Simulation summary

HSE06 hybrid DFT run on SnSe (space group R3m) finished: theoretical E_g^dir = 0.19 eV, theoretical band gap including spin-orbit coupling = 0.00 eV [measured: SnSe (orthorhombic GeS type, Pnma): band gap 0.9 eV; SnSe (orthorhombic, Pnma): smallest direct gap 1.2 eV (300 K)]
r2SCAN meta-GGA run on Ba-Pt-Au compound Ba3Pt7Au8 (space group Cmmm, #65), (1 1 0) slab finished: surface energy = 1.16 J/m2
r2SCAN + SOC run on silver tin selenide (Ag2SnSe3) (space group Imm2, #44), p-type conduction (remark: The undoped crystal's own electrons and holes change the coefficient by 10 μV/K or more up to 10²⁰ per cm³ at 300 K, up to 10²⁰ at 600 K and up to 10²⁰ at 900 K, and the second set's often at heavier doping and lower temperature too. Those values, of which some even have their sign reversed, hang on the overlap, and on giving electrons and holes the same relaxation time. r2SCAN can close a real gap) finished: maximum PF/τ at 300 K = 8.5 ×10¹⁰ W/(m K² s), maximum PF/τ at 600 K = 14 ×10¹⁰ W/(m K² s), maximum PF/τ at 900 K = 17 ×10¹⁰ W/(m K² s)
r2SCAN meta-GGA run on Sr-La-Zn compound SrLaZn4 (space group P6/mmm, #191) finished: lightness in the CIE L*a*b* color space = 79, a* value = 1, b* (CIELAB color) = 2, C* (CIELAB color) = 2
diffusion Monte Carlo on cohesion (with LDA's fixed nodes, against r2SCAN) run on MgAl2SiC3 (space group Pnma) finished: DMC correction to E_coh = -0.07 eV/atom
HSE06 hybrid DFT run on GeSe2 (space group Ibam, #72) finished: theoretical E_g^dir = 1.96 eV, theoretical band gap including spin-orbit coupling = 1.75 eV [measured: GeSe2 (P21/c): band gap 2.5 eV (crystalline); GeSe2 (amorphous): optical gap 2.2 eV (optical absorption)]
HSE06 + SOC run on In0.3125Al0.6875As0.875P0.125/Zn0.1875Mg0.8125Se heterostructure, coherently strained to (110)-oriented MgS0.5Se0.5 finished: valence-band edge of In0.3125Al0.6875As0.875P0.125 above that of Zn0.1875Mg0.8125Se = 1.379 eV, theoretical band gap of In0.3125Al0.6875As0.875P0.125 = 1.951 eV, theoretical band gap of Zn0.1875Mg0.8125Se = 3.233 eV
r2SCAN meta-GGA run on Ti5Ta3N9 (space group P1) finished: density = 8.65 g/cm³, atomisation energy per atom = 6.98 eV/atom, density of states at the Fermi level = 0.30 per eV per atom
a thermal average over PBEsol's bands (fitted to HSE06's) run on SiP (space group P-3m1, #164), carriers: holes finished: valence-band conductivity effective mass based on HSE06 bands = 0.531 m₀
DD-RSH-CAM run on ZrSn4S4Se6 (space group P3m1, #156), substitutional P impurity at the Se site (site 4 of 6), 1 in 18 finished: theoretical HOMO-LUMO gap = 0.000 eV
r2SCAN meta-GGA run on Sc-Mn-Sn compound ScMn2Sn2 (space group I4/mmm, #139) finished: imaginary part of the dielectric constant due to interband transitions at 0.5 eV = 38, imaginary part of the dielectric constant due to interband transitions at 0.75 eV = 38, imaginary part of the dielectric constant due to interband transitions at 1 eV = 28, imaginary part of the dielectric constant due to interband transitions at 1.25 eV = 22, imaginary part of the dielectric constant due to interband transitions at 1.5 eV = 22, imaginary part of the dielectric constant due to interband transitions at 2 eV = 16
r2SCAN and r2SCAN+rVV10 run on CdZnTeSe (space group I212121, #24) finished: ion-clamped dielectric constant = 7.19, ionic dielectric constant = 3.16, refraction index = 2.68, birefringence = 0.029, below-gap reflectance = 0.209, electronic contribution to the polarizability = 18.1 Å³ per formula unit